compound & space group & case & experimental value & theory & remark & result \\
\hline
LiPd4Al3 & Im-3m & - & - & r2SCAN meta-GGA & - & density 7.69 g/cm³; energy above competing phases 8 meV/atom; cohesive energy 4.45 eV/atom; states at Fermi level 0.38 per eV per atom \\
Ti2Fe3Be & P63/mmc & - & - & r2SCAN meta-GGA & - & density 6.12 g/cm³; energy above competing phases 21 meV/atom; cohesive energy 4.75 eV/atom; states at Fermi level 0.58 per eV per atom \\
HgBrF & P4/nmm & - & - & r2SCAN+rVV10 & - & net moment 0.00 μB per atom \\
SrSi2 & R-3m & - & - & DFT (PBE) & - & density of states within about 0.2 eV of the Fermi level 0.208 states/eV per atom; mean Fermi velocity 4.328 10⁵ m/s \\
LiBePdBr$_5$ & C2/m, monoclinic & - & - & r2SCAN+rVV10 & - & energy of formation -0.98 eV per atom \\
TiTa$_2$GaC$_2$ & P6$_3$/mmc, hexagonal & NM calculation & - & DFT (PBE) & - & volume 13.0 Å³ per atom \\
LaScSe$_3$ & Pnma, orthorhombic & gap: HSE06, wavelength: 589, thickness: 500 & - & r2SCAN+rVV10 & - & calculated Kane energy of the transition across the least direct gap 0.35 eV \\
B1 scandium arsenide & - & - & - & r2SCAN meta-GGA & - & Drude plasma energy (mean over directions) 2.599 eV; resistivity times mean free path, ρλ (mean over directions) 52.41 10⁻¹⁶ Ω m²; Poisson's ratio (Hill average) 0.227; longitudinal speed of sound in a polycrystal 5.984 km/s; transverse speed of sound in a polycrystal 3.554 km/s; elastic Debye temperature 428.0 K \\
antimony sulfoiodide & P2$_1$2$_1$2$_1$, orthorhombic & - & SbSI (phase not stated): formation enthalpy -25.4 kcal/mol (vapour pressure measurement) & r2SCAN meta-GGA & - & energy of formation -0.31 eV per atom \\
Y2C & R-3m & -2% biaxial strain in the (0001) plane & unstrained Y2C (R-3m): volume 22.71 Å³/atom (diffraction) & r2SCAN meta-GGA & - & volume 22.4 Å³ per atom \\
LaGaBr & P$\bar{3}$m1, trigonal & - & - & r2SCAN+rVV10 & - & net moment 0.00 μB per atom \\
InOI & Pmmn & - & - & optB86b-vdW & - & calculated least direct gap 1.18 eV \\
matlockite lead chlorofluoride & - & - & optical gap 4.59 eV (single crystal, transmission edge), density 7.05 g/cm³ (tetragonal, 298 K) & HSE06+D3 & - & calculated least direct gap 4.62 eV; density 7.29 g/cm³; energy above competing phases -41 meV/atom \\
Li$_8$Fe$_3$N$_6$ & Ibam, orthorhombic & - & - & r2SCAN meta-GGA & - & net moment 0.06 μB per atom \\
rock-salt InP & Fm-3m & - & - & DFT (PBEsol) & - & electron-phonon coupling constant λ 0.875; electrons' mean free path at 300 K 4.049 nm \\
GdCo$_2$Si$_2$ & I4/mmm, tetragonal & - & - & DFT (PBE) & - & density 7.39 g/cm³; energy above competing phases -79 meV/atom; cohesive energy 5.38 eV/atom; states at Fermi level 0.55 per eV per atom \\
zinc-blende beryllium selenide & - & - & smallest direct gap 5.5 eV (zincblende, direct gap at zone centre) & GW (G0W0 from PBE) & - & calculated smallest direct gap 5.835 eV \\
magnesium germanium nitride & P3m1, trigonal & - & - & PET-MAD-S 1.6 (machine-learned potential) & - & elastic constant C44 66.30 GPa; Poisson's ratio (Hill average) 0.246; longitudinal speed of sound in a polycrystal 7.568 km/s; transverse speed of sound in a polycrystal 4.392 km/s; elastic Debye temperature 634.6 K \\
Fe$_5$Pt$_3$ & Cmmm, orthorhombic & - & - & r2SCAN meta-GGA & - & density 13.23 g/cm³; cohesive energy 5.29 eV/atom; states at Fermi level 0.53 per eV per atom \\
Al2SeS & P63mc & sheet, 1 layer & - & DFT-LDA & - & cleavage energy 0.15 J/m² \\
AgZnN & F-43m & - & - & DFT (PBEsol) & - & lowest optical phonon at the zone centre (negative if imaginary) -212.4 cm⁻¹ \\
LiBaAs & P6$_3$/mmc, hexagonal & - & - & DFT-LDA & - & lowest optical phonon at the zone centre (negative if imaginary) 64.05 cm⁻¹ \\
AlGa7Te2Se2S4 & - & sheet & - & RPBE & doubtful & ionization potential 5.23 eV \\
FeSiO3 & Pnma & - & FeSiO3 (ferrosilite, orthorhombic, Pbca): density 3.96 g/cm³ & r2SCAN meta-GGA & - & density 5.23 g/cm³; energy above competing phases 290 meV/atom; cohesive energy 5.67 eV/atom \\
Ac2O2Te & I4/mmm & temperature: 300, bands: hse06, carriers: holes, doping: 19 & - & AMSET (r2SCAN's bands fitted to HSE06's, with spin-orbit coupling) & - & Seebeck coefficient with 10¹⁹ holes per cm³ at 300 K by AMSET 259 μV/K; peak power factor with holes at 300 K by AMSET 8.5 μW/(cm K²); peak figure of merit with holes at 300 K for an assumed lattice 0.20 \\
3R-tungsten disulfide & R3m, rhombohedral & 2D slab, 3 layers thick & - & PET-OMat-S+D3(BJ) (machine-learned potential) & - & cleavage energy 0.54 J/m² \\
lithium tetrafluoroborate & Cc, monoclinic & - & LiBF4 (P3121): density 1.967 g/cm³ & r2SCAN+rVV10 & - & density 1.90 g/cm³; energy above competing phases 34 meV/atom; cohesive energy 5.08 eV/atom \\
RbLaO$_2$ & R$\bar{3}$m, rhombohedral & under an applied pressure of 7.5 GPa & - & DFT (PBEsol) & - & lowest optical phonon at the zone centre (negative if imaginary) 80.44 cm⁻¹; mean lattice thermal conductivity at 300 K 7.079 W/(m K); lattice thermal conductivity across the c axis at 300 K 8.266 W/(m K); lattice thermal conductivity along the c axis at 300 K 4.705 W/(m K); mean lattice thermal conductivity at 300 K with a single isotope of each element 7.122 W/(m K) \\
AlNbC2 & R-3m & - & - & DFT (PBE) & - & energy of formation -0.08 eV per atom \\
RbTi$_2$OTe$_2$ & P4/mmm, tetragonal & - & - & r2SCAN+rVV10 & - & density 5.21 g/cm³; energy above competing phases -48 meV/atom; cohesive energy 4.79 eV/atom; states at Fermi level 0.30 per eV per atom \\
CsGaH$_4$ & R3m, rhombohedral & - & - & r2SCAN meta-GGA & - & net moment 0.00 μB per atom \\
Mn2TlAsS & I4mm & - & - & r2SCAN meta-GGA & - & net moment 0.00 μB per atom \\